## SrCa2Sc6O12 in P-3
DFT-HSE06 results
remark: without LO-TO splitting
top zone-centre optical mode: 669 cm^-1

## CaAlH5 in C2/c
DFT-PBE results
volume: 11.9 Å^3/atom
experiment: CaAlH5 (P21/c): volume = 10.15 Å³/atom (diffraction)

## Co4Si2TiV in P4/mmm, no. 123
DFT-r2SCAN results
density: 7.10 g/cc
E_compound − E_competing phases: -2 meV/atom
cohesive energy of the solid: 5.28 eV per atom
density of states at the Fermi energy: 0.30 per eV per atom

## NiS2Zn in Pc, no. 7
DFT-r2SCAN results
density: 4.22 g/cc
cohesive energy of the solid: 3.64 eV per atom
density of states at the Fermi energy: 0.08 per eV per atom

## YHf2TaO8 in P2/c
DFT-r2SCAN results
density: 8.93 g/cc
E_compound − E_competing phases: 64 meV/atom
cohesive energy of the solid: 7.58 eV per atom

## α-sodium metathioantimonite
DFT-HSE06 results
theoretical minimum direct band gap: 1.59 eV
experiment: NaSbS2 (alloy, Fm-3m): smallest direct gap = 2.0 eV (film, optical absorption)

## boron arsenate (BAsO4) in I-4, no. 82, on the lattice of BPO4
DFT-r2SCAN results
remark: doubtful
directional harmonic mean hole mass ⟨1/mh*⟩⁻¹: 2.265 m_e

## Sr2DyNbO6 in P21/c
a symmetry test for polarity (on r2SCAN's structure) results
theoretical polarization switching field: 0.0 MV/cm

## cadmium(II) telluride (CdTe), +2% biaxial strain in the (001) plane
DFT (LDA) results
theoretical VBM–CBM gap: 0.50 eV
experiment: unstrained CdTe (zincblende, F-43m): band gap = 1.49 eV (298 K, direct)

## In2PSb in P3m1, no. 156, +0.5% uniaxial strain along [0001]
SevenNet-l3i5 (machine-learned potential) results
lowest ω_opt(Γ) (< 0 if imaginary): 47.74 cm^-1

## FeO6Sr2Ti in P4/mmm, no. 123
r2SCAN+U results
density: 5.32 g/cc
E_compound − E_competing phases: 8 meV/atom

## Pb4MnFeSe4Te2 in P3m1, 2 + 2 superlattice
WC results
remark: doubtful: it includes the strain energy of another functional's geometry
ΔHf: -0.29 eV per atom